Computed values

At the GGA-PBEsol level, hexagonal Co7Pd (No. 187) (-0.5% biaxial strain parallel to (10-10)) shows a density of states within about 0.2 eV of the Fermi level of 0.823 states/eV per atom, a spin polarisation near the Fermi level of -61.36 %, a largest spin moment on one atom of 1.705 μB, an energy relative to the unstrained cell of 0.820 meV/atom and a mean in-plane stress, positive in tension of -2.200 GPa.

At the HSE06 hybrid DFT level, FeSi-type PtAl (+3.6% [111] uniaxial strain) (remark: without LO-TO splitting) shows a highest zone-center phonon of 344 cm-1.

At the r2SCAN+rVV10 level, hafnium silicon oxide glass (Hf0.66Si0.34O2) (remark: a learned potential made the glass) shows a density of 6.834 g/cm³, a Young's modulus of 106.375 GPa, a mean coordination of the cations of 5.405, a mean bond length of 1.981 Å and a formation energy of -3.431 eV/atom.

At the r2SCAN meta-GGA level, the (110) surface of Cr3Pt (Pm-3n) (ending in Cr over Pt) shows a work function of 3.9 eV.

According to r2SCAN meta-GGA, trigonal BaAlNpO6 (No. 149) has an electrons per atom (filled shells, Ba 5p) of 5.9, a band centre from the valence band top (filled shells, Ba 5p) of -10.19 eV, an electrons per atom (filled shells, Al 3p) of 0.6, a band centre from the valence band top (filled shells, Al 3p) of -3.64 eV, an electrons per atom (filled shells, Np 6d) of 1.7 and a band centre from the valence band top (filled shells, Np 6d) of -3.47 eV.

According to r2SCAN meta-GGA, tetragonal BaCaMg (No. 107) has an absorption of a small sphere in water (400 to 700 nm) of 44 μm²/μm³ and an absorption of a small sphere in water (700 to 1350 nm) of 6.6 μm²/μm³.

According to r2SCAN+rVV10, trigonal BaSr2Bi2 (No. 164) (for T = 600 K) has a lattice thermal conductivity of 0.75 W/(m K), an isotopically pure lattice thermal conductivity of 0.75 W/(m K), a lattice thermal conductivity in 100 nm grains of 0.61 W/(m K), a lattice thermal diffusivity of 0.80 mm²/s, an isochoric heat capacity of 0.94 MJ/(m³ K) and a heat capacity weighted anharmonic linewidth percent of frequency of 5.0.

At the r2SCAN meta-GGA level, orthorhombic Y2Si3 (No. 63) shows a states at the Fermi level per eV per atom of its element (Y 4d) of 0.43 and a states at the Fermi level per eV per atom of its element (Si 3p) of 0.21.

According to HSE06 hybrid DFT, orthorhombic Ta2CuCo3Ni2 (No. 65) has a lowest optical phonon at the zone centre (negative if imaginary) of 122.6 cm⁻¹.

According to derived from AMSET without the carriers' screening of phonons (r2SCAN's bands fitted to HSE06's, with spin-orbit coupling), and from the phonons' Boltzmann equation (r2SCAN), monoclinic Cu2ZnGeTeS3 (No. 8) has a peak figure of merit with electrons at 600 K for the lattice scaled from 300 K of 0.211.

At the DD-RSH-CAM level, AlNbO4 (Pnc2) shows a calculated band gap of 5.8 eV.

At the Boltzmann equation in the hybrid HSE06 level, cubic Ni2GeO4 (nickel germanate) (No. 227) (temperature: 300) shows a mean width of the phonons, as a share of their frequency, at 300 K by the Boltzmann equation in HSE06 of 1.10 % and a share of the lattice thermal conductivity that is tunnelling between modes at 300 K by the Boltzmann equation in HSE06 of 2.00 %.

According to r2SCAN meta-GGA, triclinic CuTa2O6 (copper(II) tantalate) (No. 2) has a distance to the next valence band of its spin of 0.14 eV.

At the r2SCAN+U level, double perovskite Nd2CoMnO6 (remark: 4f moments left out) shows a lead of parallel spins over the best other order of 14 meV per magnetic atom.

At the r2SCAN+rVV10 level, Na3PbIn3Br8 (R-3m) shows a field gradient Vzz (In) of -1.98 ×10²¹ V/m², a field gradient's asymmetry (In) of 0.02, a quadrupole coupling size (In) of 36.9 MHz and a highest NQR line (In) of 6.16 MHz.

According to r2SCAN+rVV10, tetragonal Ba2RuIrSi2 (No. 115) has a unscreened plasma energy of free electrons of 2.46 eV, a least unscreened plasma energy over polarisations of 2.37 eV, a lowest plasmon of 10.77 eV, a sunlight absorbed by an opaque piece of 58 %, a daylight through a 10 nm film of 49 % and a width of hyperbolic range of 0.00 eV.

According to MACE-MPA-0 (machine-learned potential), tetragonal Hf2RhPt3 (No. 99) (cell parameters taken from Hf2RhAu3) (remark: without LO-TO splitting) has a highest zone-center phonon of 137 cm-1.

At the r2SCAN meta-GGA level, SrAg5Ge2 (Immm) shows an electrons per atom (filled shells, Ag 4d) of 9.8, a band centre from the Fermi level (filled shells, Ag 4d) of -4.89 eV, an electrons per atom (filled shells, Ge 4s) of 1.6, a band centre from the Fermi level (filled shells, Ge 4s) of -8.63 eV, an electrons per atom (filled shells, Ge 4p) of 3.5 and a band centre from the Fermi level (filled shells, Ge 4p) of -2.67 eV.

At the HSE06 hybrid DFT level, Pb4MgS5 (R-3m) (at 1 GPa) shows a calculated smallest direct gap of 1.009 eV.

At the HSE06 hybrid DFT level, a Cu interstitial in monoclinic Ge(SO3)2 (No. 14) shows a transition level above valence band (+2/+1) of 1.17 eV, a transition level below conduction band (+2/+1) of 3.90 eV, a transition level above valence band (+1/-1) of 4.06 eV and a transition level below conduction band (+1/-1) of 1.01 eV.

According to EAM (force field), tetragonal MgZr3Ti2 (No. 123) has a lowest optical phonon at the zone centre (negative if imaginary) of 70.32 cm⁻¹.

At the HSE06 hybrid DFT level, triclinic ZnAu2(CN)8·8H2O (No. 2) shows a calculated band gap of 5.5 eV.

According to r2SCAN meta-GGA, tetragonal HfRh6Sb (No. 123) has a unscreened plasma energy of free electrons of 4.56 eV, a least unscreened plasma energy over polarisations of 4.36 eV, a lowest plasmon of 10.38 eV, a plasmonic quality −ε1/ε2 at 633 nm of 0.10, a sunlight absorbed by an opaque piece of 36 % and a daylight through a 10 nm film of 13 %.

At the B1WC level, wurtzite MgTe (P63mc) (+1.5% biaxial strain in the (0001) plane) shows a volume of 34 Å³/atom. Experimentally, unstrained MgTe (P63mc) has a volume of 32.42 Å³/atom (diffraction).

According to r2SCAN with HSE06 band edges, an O vacancy in orthorhombic LaSb3O9 (No. 63) (site multiplicity 16, Wyckoff letter h, frac. coords 0.2 0.11 0.1) (remark: further charges may be stable) has an emission width at 300 K (hole capture at charge 0) of 0.66 eV.

According to r2SCAN meta-GGA, orthorhombic Zr5TaRu6 (No. 71) has an elastic constant (C44) of 72.2 GPa, an elastic constant (C55) of 115 GPa and an elastic constant (C66) of 72.1 GPa.

According to r2SCAN meta-GGA, LaTiOSe2 (C2/m) has a log moment slope with log volume of 0.65 and a hydrostatic bulk modulus of 92.9 GPa.

At the r2SCAN+rVV10 level, rhombohedral K3Tl3MgBr8 (No. 166) shows a formation energy of -1.5 eV/atom.

At the a dielectric-dependent hybrid + SOC level, PbTiO3/Sr0.5Pb0.5TiO3 on SrTiO3(001) (remark: this method failed a lab check: barrier for electrons) shows an electron barrier from the first layer into the second of 0.074 eV.

At the r2SCAN meta-GGA level, Fe14ZnSi (P4/mmm) shows a states at the Fermi level per eV per atom of its element (Fe 3d) of 0.52, a states at the Fermi level per eV per atom of its element (Zn 3d) of 0.015 and a states at the Fermi level per eV per atom of its element (Si 3p) of 0.24.

According to r2SCAN meta-GGA, hexagonal MoRuP (No. 189) has a magnetisation of 0.076 T and a spin polarisation at Fermi level of -22 %.

According to HSEsol, Sn3S4Te2 (P3m1) has a calculated band gap of 0.0 eV.